First-principles data

Task: estimate the HSE06 result for YAg₃Pd₄O₁₂ [Im3̄, No. 204].
Answer: theoretical energy gap 0.00 eV

Measurements on SrSnO3 (perovskite, Pnma) find an optical gap of 4.06 eV.
Q: What does LAK give for SrSnO₃ [R3̄, No. 148]?
A: The theoretical energy gap is 3.73 eV.

Task: estimate the HSE06 result for MgSi₂C₂ [P6₃/mmc, No. 194].
Answer: theoretical energy gap 1.02 eV

Q: What does r2SCAN give for Li₂NpZrO₆ [R3, No. 146]?
A: The theoretical energy gap is 2.10 eV.

Task: estimate the HISS result for the Sc₂MoMn (110) surface [P4mm, No. 99] (6.4 Å thin film).
Answer: theoretical energy gap 0.00 eV

Q: What does HISS give for Cu₂In [Cmcm, No. 63] (pressure: 4 GPa)?
A: The theoretical energy gap is 0.00 eV.

Task: estimate the MN12-SX result for KNa₂YCl₆ [R3, No. 146] (biaxial ε_∥ = -1.5%, (0001) plane).
Answer: theoretical energy gap 6.24 eV

Q: What does rVV10 give for C₂H₆Zn [P2₁/c, No. 14] (pressure: 6 GPa)?
A: The theoretical energy gap is 3.84 eV.

Q: What does HSE06 give for C12H12CoO6 [P21/c]?
A: The theoretical energy gap is 2.88 eV.

In experiments on unstrained LiCu3TiTe4 (P-43m), the band gap is 1.34 eV (powder, diffuse reflectance).
Q: What does HSE06 give for LiCu3TiTe4 [P-43m] (+1.5% biaxial strain in the (111) plane)?
A: The theoretical energy gap is 1.79 eV.

Task: estimate the HSE06 result for NaAs [P212121].
Answer: theoretical energy gap 1.13 eV

Q: What does HSE06 give for a random solid solution of Ba₃VAsO₈ [R3̄m, No. 166]?
A: The theoretical energy gap is 5.57 eV.

Measurements on SnSe (cubic pi-SnS type, 64 atoms per cell, P213) find a band gap of 1.28 eV (nanostructure, UV-vis-NIR absorption).
Q: What does HSE06 give for π-SnSe [P2₁3, No. 198]?
A: The theoretical energy gap is 1.59 eV.

Task: estimate the HSE06 result for Sr₂Zn₂In₃Ga₃ [C2, No. 5].
Answer: theoretical energy gap 0.00 eV

Task: estimate the HSEsol result for Y₃Pd₂In₃ [P6̄2m, No. 189] (biaxial ε_∥ = -0.8%, (0001) plane).
Answer: theoretical energy gap 0.00 eV

When Ga (Cmce) at ambient pressure is measured, the band gap is 0 eV (a metal, no gap).
Task: estimate the HSE06 result for Ga [Cmcm] (at 6 GPa).
Answer: theoretical energy gap 0.00 eV